Computed values

Ca3Al2Hf2SiO12 in I-42d was studied in an estimate of Ce³⁺'s light (PBEsol ΔSCF and a learned potential's force constants), where its estimated Stokes shift of the Ce³⁺ emission equals 0.22 eV and its est. emission FWHM per band (Ce³⁺ doublet, 300 K) equals 200 meV.

Within r²SCAN+rVV10, TeSe$_3$O in P1 is found to have an average Bader charge of Te of 1.60 e, an average Bader charge of Se of -0.14 e and an average Bader charge of O of -1.19 e.